Q: What does r²SCAN give for Sc₅ZrCo₆ [Cmmm, No. 65]?
A: The net magnetization is 0.17 Bohr magnetons per atom.

When SiP2O7 (P21/c) is measured, the volume is 11.01 Å³/atom (diffraction).
Task: estimate the r²SCAN result for silicon pyrophosphate [P6₃/m, No. 176].
Answer: volume per atom 11.6 Å3/atom

Q: What does OFR2 give for V6PdPt [Pm-3]?
A: The DOS near E_F (about ±0.2 eV) is 1.446 states/eV per atom.

Q: What does r²SCAN+U give for Co₃Cr₃Te₂O₁₆ [Cm, No. 8]?
A: The incompressibility K is 132 GPa.